Task: estimate the r2SCAN+rVV10 result for K2TeCl5 (Cmcm, no. 63).
Answer: reflectance at 450 nm 10 %, reflectance at 550 nm 34 %, reflectance at 633 nm 36 % and reflectance at 650 nm 37 %

Task: estimate the MACE-MPA-0 (machine-learned potential) result for KMnF4 (P21/c, no. 14).
Answer: V/N 16 Å³/atom
Experimentally, it has a volume of 14.23 Å³/atom (diffraction).